DFT results

| Compound | Symmetry | Theory | Remark | Result | experiment |
|---|---|---|---|---|---|
| TaCuZn | I4mm | r2SCAN meta-GGA | - | λ at the reflectance dip 520 nm; dip reflectance 40 % | - |
| γ′-vanadia | - | r²SCAN with spin–orbit coupling | - | valence-band spin splitting 0.00 meV; α (VB spin splitting) 0.00 eV Å; energy separation of the spin-split conduction bands 0.00 meV; spin-splitting strength α in the conduction band 0.00 eV Å | - |
| Fr3Ca2I2Cl5 | I4/mmm | r²SCAN+rVV10 shifted to the HSE06 gap | - | n∞ 1.75; ion-clamped dielectric constant 3.07; refractive index at 589 nm 1.78; birefringence Δn at long wavelengths 0.013; birefringence at 589 nm 0.016; Abbe coefficient 35 | - |
| Sc2Co | #140 | DFT (PBE) | - | E_form -0.3 eV per atom | formation enthalpy -80.2 kJ/mol (by direct synthesis calorimetry) |
| La3Ni2Rh2As4 | #164 | r2SCAN meta-GGA | metallic, and in good metals electrons carry most of the heat | K/G 2.44; longitudinal sound velocity vL 4.72 km/s; shear wave velocity 2.43 km/s; Debye-averaged speed of sound 2.72 km/s; Debye temperature 296 K; minimum lattice thermal conductivity κ_min 0.71 W m-1 K-1 | - |
| strontium molybdenum trioxide(0 1 0) | #62 | r2SCAN meta-GGA | - | H adsorption energy (r2SCAN) -0.25 eV; adsorption energy of CH3 calculated with the r²SCAN functional 0.17 eV; r²SCAN adsorption energy difference ΔE_H − ΔE_CH3 -0.42 eV | - |
| HfMoN2 | P63/mmc | r2SCAN meta-GGA | - | average volume per atom 11 Å³/atom | - |
| ReTc2Se4 | P1 | r2SCAN meta-GGA | - | worst-axis ρ0λ 479 ×10⁻¹⁶ Ω m²; current spin polarisation P 72 % | - |
| a-As0.42S0.58 | - | r²SCAN+rVV10 | a learned potential made the glass; this method failed its lab check; its conductivities tend to be low | AF thermal conductivity at room temperature 0.182 W m-1 K-1; thermal diffusivity (300 K) 0.127 mm²/s | - |
| SrPtTeO6 | P312 | r2SCAN meta-GGA | - | maximum longitudinal piezoelectric stress coefficient 0.24 C/m2; piezoelectric coefficient d33 maximized over crystal orientation 2.5 pC/N; maximum shear piezoelectric coefficient d 5.4 pC/N; absolute hydrostatic piezoelectric constant dh 0.0 pC/N; highest longitudinal piezoelectric coefficient g 29.0 mV m/N; largest squared thickness coupling factor 0.3 % | - |
| Mg3Si6As8 | #212 | r2SCAN meta-GGA | - | electron DOS effective mass 2.9 m₀; effective density of states in the conduction band at room temperature 1.2e+20 cm^-3; energy separation between the two lowest conduction bands 0.00 eV; hole eff. mass 4.1 m₀; hole density-of-states effective mass 7.2 m₀; effective density of states in the valence band at room temperature 4.9e+20 cm^-3 | - |
| C7H11O15S2Sc3 | #2 | r²SCAN+rVV10 shifted to the HSE06 gap | - | n∞ 1.73; ion-clamped dielectric constant 3.00; refractive index at 589 nm 1.76; birefringence Δn at long wavelengths 0.164; birefringence at 589 nm 0.185; Abbe coefficient 33 | - |